Calculated properties

1. MgGeN$_2$ (magnesium germanium nitride) (P3m1, #156), -0.8% biaxial strain in the (0001) plane: HSE06 calculated E$_g$^dir 1.547 eV; vs measured: MgGeN2 (Pna21): band gap 4.28 eV (film, optical transmittance)
2. rhombohedral barium metatitanate: LDA magnetic moment per atom 0.00 Bohr magnetons per atom
3. graphite (C) (P63/mmc), sheet, 2 layers: r²SCAN+rVV10 (remark: doubtful) work function Φ 4.32 eV; vs measured: C (P63/mmc): work function 4.8 eV (film, 7 layers, Kelvin probe force microscopy in ultra-high vacuum)
4. IrNi$_3$Mn$_3$Mg (R$\bar{3}$m, #166): r2SCAN crystal density 8.83 g/cc, energy above the convex hull of competing phases 31 meV atom⁻¹, atomisation energy per atom 4.36 eV per atom, DOS at E$_F$ 0.23 per eV per atom
5. Pd2GeSi (Pmn21), -3% biaxial strain in the (010) plane: r2SCAN DOS near E$_F$ (about ±0.2 eV) 0.216 states/eV per atom
6. BiAcSb2O8 (P2, No. 3): r2SCAN magnetic moment per atom 0.00 Bohr magnetons per atom
7. Ti$_2$ZrHf$_2$N$_5$ (I4/mmm, #139), (110)-oriented surface, 8.8 Å film: PBEsol specific surface energy 1.59 J m-2
8. W$_4$Li$_2$O$_{13}$ (C2, #5): r²SCAN, of the electrons alone, at long wavelengths optical index n 2.089, double refraction 0.397
9. AlSb (F-43m), (110) surface, 6.5 Å film: RPBE+D3 (remark: doubtful) work function Φ 4.65 eV; vs measured: work function 4.86 eV ((110) face)
10. Th$_3$GeC (Cmcm, #63): PBEsol, Reuss's bound at 300 K PBEsol Reuss bulk modulus K$_R$ at 300 K 90 GPa
11. CrLiRb$_2$F$_5$ (I4/mmm, #139): r²SCAN+U+rVV10 magnetic moment per atom 0.00 Bohr magnetons per atom
12. Sr in 10 nm of Ga17In19N36: VASP (PBE) trap energy E$_T$ − E$_V$ 0.4096 eV, log10 of the Shockley–Read–Hall lifetime -4.28 s, log10 of the internal quantum efficiency (IQE) at 10 A/cm² 1.90 %
13. Ag$_4$Cs$_2$Cl$_4$IBr (Pm, #6), -2.4% uniaxial strain along [001], other dimensions held: PBEsol strain energy 0.472 meV atom⁻¹, uniaxial stress (+ tensile, − compressive) -0.215 GPa
14. Ge$_2$Sc$_2$Te$_5$ (P$\bar{3}$m1, #164), +3% uniaxial strain along [1-100]: LDA hole effective mass (harmonic mean over directions) 0.631 m_e, strain energy 5.629 meV atom⁻¹, uniaxial stress (+ tensile, − compressive) 2.201 GPa
15. Mg$_4$Bi$_2$Te$_3$I$_2$ (P$\bar{3}$m1, #164): optB86b-vdW crystal density 5.60 g/cc, energy above the convex hull of competing phases 36 meV atom⁻¹, DOS at E$_F$ 0.05 per eV per atom
16. ScLuK$_2$S$_4$ (R$\bar{3}$m, #166): r2SCAN m$_e$* 1.02 m_e
17. OsULiO$_6$ (P$\bar{3}$1c, #163): r2SCAN largest site-resolved magnetic moment 1.21 μB, magnetic polarization J 0.00 T, E(lowest non-FM order) − E(FM) -26 meV per magnetic atom
18. CdCr$_2$Se$_4$ (cadmium selenochromite) (I4$_1$/amd, #141), substitutional Pb impurity at the Cr site, 1 in 8: r2SCAN calculated energy gap between occupied and unoccupied states 0.000 eV
19. RbAu5 (P6/mmm): r2SCAN crystal density 13.48 g/cc, energy above the convex hull of competing phases -43 meV atom⁻¹, atomisation energy per atom 3.19 eV per atom, DOS at E$_F$ 0.22 per eV per atom
20. VNiCs$_2$Br$_6$ (Fm$\bar{3}$m, #225): r²SCAN+U+rVV10 E$_f$ -1.36 eV per atom
21. TlAuC$_4$N$_4$ (C2/m, #12), gap: HSE06, wavelength: 589, thickness: 500: r²SCAN with independent particles and HSE06's gap, at 589 nm sub-direct-gap refractive index n(589 nm) 1.79, Δn at 589 nm (for hν < direct E$_g$) 0.316
22. ordered Na$_{1.75}$Li$_{0.25}$Se (P$\bar{4}$3m, #215): PBEsol E$_f$ -1.05 eV per atom
23. Sb$_4$O$_5$Br$_2$ (P2$_1$/c, #14): r2SCAN E$_f$ -1.27 eV per atom
24. TiSi$_5$O$_{12}$ (I222, #23): HSE06 calculated smallest direct gap 6.42 eV